Calculated properties

When B2 cobalt aluminide (Pm3̄m) (at 5 GPa) is calculated with PET-OMat-S (machine-learned potential), the volume per atom is 11.3 A^3/atom.
When MnMo₂O₇ (R3̄) is calculated with r2SCAN+U, the crystallographic density D_x is 3.04 g/cm³ and the energy relative to the most stable decomposition products is 30 meV atom⁻¹.
When Li₂BaPb₃ (P6/mmm) is calculated with r2SCAN meta-GGA, the calculated bandgap energy is 0.00 eV.
As measured, unstrained Sb (R-3m) has a volume of 29.96 Å³/atom (4 K, diffraction). When rhombohedral Sb (R-3m) (+1% biaxial strain in the (0001) plane) is calculated with vdW-DF-cx, the volume per atom is 31.4 A^3/atom.
When InAlTeO6 (R3) is calculated with HSE06 hybrid DFT, the calculated bandgap energy is 3.87 eV.
When ScYN₂ (P4/nmm) is calculated with DFT (PBEsol), the K_0 is 183 GPa.
We ran DFT-LDA on Hf2TiCN2 (P3m1) and found that its calculated bandgap energy is 0.00 eV.
We ran DFT (PBEsol) on arsenopyrite (iron sulfarsenide) and found that its θ_D from the mean sound velocity is 611.7 K.
We ran r2SCAN+U on KCr₂F₆ (I4̄m2) and found that its crystallographic density D_x is 3.33 g/cm³.
We ran DFT-LDA on thallium indium disulfide-III (remark: doubtful: it includes the strain energy of another functional's geometry) and found that its energy difference ΔE with respect to the R3̄m phase is -2.67 meV atom⁻¹.
We ran r2SCAN meta-GGA on LuZn₂SbO₆ (R3) and found that its E_form is -2.18 eV atom⁻¹.
When magnesium orthostannate (Mg₂SnO₄) (Cmmm) is calculated with HSE06 hybrid DFT, the net magnetization is 0.00 μ_B/atom.
We ran DFT (PBEsol) on a Ga substitutional on Al in InAlP₂ (P4̄m2) (1 in 8) and found that its a-axis lattice constant is 4.005 Å, its lattice constant c is 5.671 Å, its ⟨d_NN⟩ (dopant site, 4-fold coordination) is 2.381 Å and its change in average atomic volume is -0.028 %.
We ran r2SCANh on double perovskite barium indium tantalate and found that its net magnetization is 0.00 μ_B/atom.
When LiInSi₂Se₆ (I4̄2d) is calculated with r2SCAN+rVV10, the net magnetization is 0.00 μ_B/atom.
We ran r2SCAN+rVV10 on PdPtCl₆ (P1̄) and found that its E_form is -0.62 eV atom⁻¹.
Experimentally, O2H5Cl (solid, P21/c) has a density of 1.46 g/cm³. When O₂H₅Cl (C2/m) (no spin) is calculated with optB86b-vdW, the crystallographic density D_x is 1.56 g/cm³.
When NbMoSe₂S₂ (P3m1) (2 + 2 superlattice) is calculated with PBE+D3(BJ), the crystallographic density D_x is 5.930 g/cm³, the average nearest-neighbor distance is 2.475 Å, the a-axis lattice constant is 3.286 Å, the lattice constant c is 12.30 Å, the average bond length from Se to its 3 closest atoms is 2.561 Å and the average bond length from S to its 3 closest atoms is 2.432 Å.
We ran r2SCAN meta-GGA on the Nb₆SnSb(211) surface (Pm3̄) and found that its surface energy σ is 2.01 J/m^2.
When Mg2Cu3Zn (R-3m) is calculated with DFT (PBE), the E_form is -0.18 eV atom⁻¹.
We ran r2SCAN+U+rVV10 on VO (Cmc21) and found that its maximum on-site magnetic moment is 2.15 μ_B.
When FeCrI₂F₂ (Pmna) is calculated with r2SCAN+U, the E_form is -1.51 eV atom⁻¹.
When MgZnSe₂ (P3m1) (+2% biaxial strain in the (0001) plane, other dimensions held) is calculated with MS2, the CBM effective mass is 0.15 mₑ.
We ran DFT (PBE) on Fe₃Ge (Pm3̄n) and found that its E_form is -0.08 eV atom⁻¹.
When VFeNi₆ (Fm3̄m) is calculated with r2SCAN+rVV10, the crystallographic density D_x is 8.84 g/cm³, the energy relative to the most stable decomposition products is 61 meV atom⁻¹, the cohesive energy is 5.03 eV atom⁻¹ and the D(E_F) is 0.73 per eV per atom.
We ran r2SCAN+rVV10 on vacancy-ordered double perovskite Tl2ZrCl6 (Fm-3m) and found that its m_h* along the heaviest direction is 1.60 mₑ, its VB1–VB2 splitting at the VBM is 0.00 eV, its smallest splitting between the lowest and next conduction bands near the conduction band minimum is 0.00 eV, its minimum splitting between the top two valence bands near the VBM is 0.00 eV, its larger of the average electron and hole effective masses is 2.18 mₑ and its average effective mass m* of the heavier charge carrier relative to that of the lighter one is 1.36.
We ran DFT (PBE) on CaNiC₂ (P1) and found that its E_form is -0.18 eV atom⁻¹.
When AlCu (P2₁/m) (+2% biaxial strain in the (010) plane, other dimensions held) is calculated with DFT (PBEsol), the average nearest-neighbor distance is 2.541 Å, the shortest Al–X distance (X in the first shell) is 2.530 Å and the longest Al bond length in the first coordination shell is 2.987 Å.
We ran HSE06 hybrid DFT on BiScTe₃ (C2/m) and found that its calculated min. direct gap is 1.36 eV.
When Ca₂ZnN₂ (I4/mmm) is calculated with DFT (PBEsol), the softest optical mode frequency at q = 0 (negative if unstable) is 160.9 cm^-1, the average κ_L at 300 K is 11.36 W m⁻¹ K⁻¹, the lattice contribution to the thermal conductivity normal to the c axis at 300 K is 9.963 W m⁻¹ K⁻¹, the lattice thermal conductivity parallel to c (300 K) is 14.15 W m⁻¹ K⁻¹ and the κ_l,avg (300 K, no isotope scattering) is 12.11 W m⁻¹ K⁻¹.
We ran r2SCAN meta-GGA on NaAgI₂ (R3̄m) and found that its E_form is -0.78 eV atom⁻¹.
When Pt₇Cu (Fm3̄m) is calculated with DFT (PBEsol), the density of states within about 0.2 eV of the Fermi energy is 1.173 states/eV per atom.